{"compound": "NiCrTiS4", "space_group": "Imma", "method": "PBEsol+DMFT at 600 K with a fixed double counting, paramagnetic", "PM-state E_gap (DMFT) [eV]": 0.0, "highest DMFT-calculated instantaneous local moment along the quantization axis [Bohr magnetons]": 3.27, "maximum persistent local moment μ_loc (one Cartesian component, paramagnetic DMFT) [Bohr magnetons]": 3.01}
{"compound": "Hf3Fe2Si3", "space_group": "Cmcm", "method": "PBEsol+DMFT at 600 K with a fixed double counting, paramagnetic", "PM-state E_gap (DMFT) [eV]": 0.0, "mass renormalisation factor within DMFT": 1.31, "coefficient of the T-linear electronic heat capacity per formula unit in DMFT [mJ/(mol K²)]": 20.7, "highest DMFT-calculated instantaneous local moment along the quantization axis [Bohr magnetons]": 1.78, "maximum persistent local moment μ_loc (one Cartesian component, paramagnetic DMFT) [Bohr magnetons]": 0.41}
{"compound": "TaVNi", "space_group": "Amm2", "method": "PBEsol+DMFT at 600 K with a fixed double counting, paramagnetic", "PM-state E_gap (DMFT) [eV]": 0.0, "mass renormalisation factor within DMFT": 1.19, "coefficient of the T-linear electronic heat capacity per formula unit in DMFT [mJ/(mol K²)]": 7.5, "highest DMFT-calculated instantaneous local moment along the quantization axis [Bohr magnetons]": 1.90, "maximum persistent local moment μ_loc (one Cartesian component, paramagnetic DMFT) [Bohr magnetons]": 0.29}
{"compound": "B20 MnSi", "space_group": "P213", "system": "j: 1.1, double counting: fixed, kelvin: 600", "method": "r2SCAN+DMFT at 600 K with J = 1.1 eV and a fixed double counting, paramagnetic", "PM-state E_gap (DMFT) [eV]": 0.0, "highest DMFT-calculated instantaneous local moment along the quantization axis [Bohr magnetons]": 2.31, "expt.": "MnSi (P213): band gap = 0 eV (a metal, no gap)"}
{"compound": "Ti2MnIr", "space_group": "Fm-3m", "system": "double counting: fixed, bands: r2scan, kelvin: 600", "method": "r2SCAN+DMFT at 600 K with a fixed double counting, paramagnetic", "PM-state E_gap (DMFT) [eV]": 0.0, "mass renormalisation factor within DMFT": 1.11}
{"compound": "MnNb15O11", "space_group": "P4/mmm", "system": "double counting: following, bands: pbesol, kelvin: 600", "method": "PBEsol+DMFT at 600 K, paramagnetic", "PM-state E_gap (DMFT) [eV]": 0.0, "DMFT persistent local moment [Bohr magnetons]": 3.47, "instantaneous local moment (DFT+DMFT) [Bohr magnetons]": 3.75}
{"compound": "Cr6TcOs", "space_group": "Pm-3", "system": "double counting: fixed, kelvin: 600", "method": "PBEsol+DMFT at 600 K with a fixed double counting, paramagnetic", "PM-state E_gap (DMFT) [eV]": 0.0, "mass renormalisation factor within DMFT": 1.30, "coefficient of the T-linear electronic heat capacity per formula unit in DMFT [mJ/(mol K²)]": 36.2, "maximum persistent local moment μ_loc (one Cartesian component, paramagnetic DMFT) [Bohr magnetons]": 0.30, "highest DMFT-calculated instantaneous local moment along the quantization axis [Bohr magnetons]": 2.02}
{"compound": "La6FeRu", "space_group": "P21/m", "system": "double counting: fixed, bands: r2scan, kelvin: 600", "method": "r2SCAN+DMFT at 600 K with a fixed double counting, paramagnetic", "PM-state E_gap (DMFT) [eV]": 0.0, "mass renormalisation factor within DMFT": 1.11, "coefficient of the T-linear electronic heat capacity per formula unit in DMFT [mJ/(mol K²)]": 19.7, "maximum persistent local moment μ_loc (one Cartesian component, paramagnetic DMFT) [Bohr magnetons]": 0.37, "highest DMFT-calculated instantaneous local moment along the quantization axis [Bohr magnetons]": 1.83}
{"compound": "Mn3Co4Ge", "space_group": "I4/mmm", "method": "PBEsol+DMFT at 600 K with a fixed double counting, paramagnetic", "PM-state E_gap (DMFT) [eV]": 0.0, "highest DMFT-calculated instantaneous local moment along the quantization axis [Bohr magnetons]": 3.55, "maximum persistent local moment μ_loc (one Cartesian component, paramagnetic DMFT) [Bohr magnetons]": 3.36}
{"compound": "Ta6Co16Ge7", "space_group": "Fm-3m", "method": "r2SCAN+DMFT at 600 K with a fixed double counting, paramagnetic", "PM-state E_gap (DMFT) [eV]": 0.0, "mass renormalisation factor within DMFT": 1.38, "coefficient of the T-linear electronic heat capacity per formula unit in DMFT [mJ/(mol K²)]": 93.4, "instantaneous local moment (DFT+DMFT) [Bohr magnetons]": 1.397, "DMFT persistent local moment [Bohr magnetons]": 0.21}
{"compound": "NaCr2S4", "space_group": "P2/m", "system": "double counting: fixed, bands: r2scan, kelvin: 600", "method": "r2SCAN+DMFT at 600 K with a fixed double counting, paramagnetic", "PM-state E_gap (DMFT) [eV]": 0.0, "maximum persistent local moment μ_loc (one Cartesian component, paramagnetic DMFT) [Bohr magnetons]": 2.81, "highest DMFT-calculated instantaneous local moment along the quantization axis [Bohr magnetons]": 3.10}
{"compound": "K2NiF4-type Sr2CrO4", "system": "double counting: following, bands: pbesol, kelvin: 600", "method": "PBEsol+DMFT at 600 K, paramagnetic", "PM-state E_gap (DMFT) [eV]": 0.0, "mass renormalisation factor within DMFT": 3.48, "coefficient of the T-linear electronic heat capacity per formula unit in DMFT [mJ/(mol K²)]": 44.2, "DMFT persistent local moment [Bohr magnetons]": 1.82, "instantaneous local moment (DFT+DMFT) [Bohr magnetons]": 2.31, "expt.": "Sr2CrO4 (I4/mmm): band gap = 0.3 eV (film, in-plane optical conductivity)"}
{"compound": "ZrNbSn", "space_group": "I4/mmm", "method": "r2SCAN+DMFT at 600 K with a fixed double counting, paramagnetic", "PM-state E_gap (DMFT) [eV]": 0.0, "mass renormalisation factor within DMFT": 1.05, "coefficient of the T-linear electronic heat capacity per formula unit in DMFT [mJ/(mol K²)]": 4.1, "instantaneous local moment (DFT+DMFT) [Bohr magnetons]": 1.701}
{"compound": "HfTiZnN", "space_group": "Cmcm", "method": "r2SCAN+DMFT at 600 K with a fixed double counting, paramagnetic", "PM-state E_gap (DMFT) [eV]": 0.0, "mass renormalisation factor within DMFT": 1.09, "coefficient of the T-linear electronic heat capacity per formula unit in DMFT [mJ/(mol K²)]": 4.5, "highest DMFT-calculated instantaneous local moment along the quantization axis [Bohr magnetons]": 1.52, "maximum persistent local moment μ_loc (one Cartesian component, paramagnetic DMFT) [Bohr magnetons]": 0.08}
{"compound": "Na2CoSn5", "space_group": "I-42d", "system": "double counting: fixed, bands: pbesol, kelvin: 600", "method": "PBEsol+DMFT at 600 K with a fixed double counting, paramagnetic", "PM-state E_gap (DMFT) [eV]": 0.0, "mass renormalisation factor within DMFT": 4.49, "coefficient of the T-linear electronic heat capacity per formula unit in DMFT [mJ/(mol K²)]": 82.0, "maximum persistent local moment μ_loc (one Cartesian component, paramagnetic DMFT) [Bohr magnetons]": 1.08, "highest DMFT-calculated instantaneous local moment along the quantization axis [Bohr magnetons]": 1.52}
{"compound": "ZrNiH", "space_group": "Cmcm", "method": "PBEsol+DMFT at 600 K with a fixed double counting, paramagnetic", "PM-state E_gap (DMFT) [eV]": 0.0, "mass renormalisation factor within DMFT": 1.10, "coefficient of the T-linear electronic heat capacity per formula unit in DMFT [mJ/(mol K²)]": 3.9, "highest DMFT-calculated instantaneous local moment along the quantization axis [Bohr magnetons]": 1.03, "maximum persistent local moment μ_loc (one Cartesian component, paramagnetic DMFT) [Bohr magnetons]": 0.04}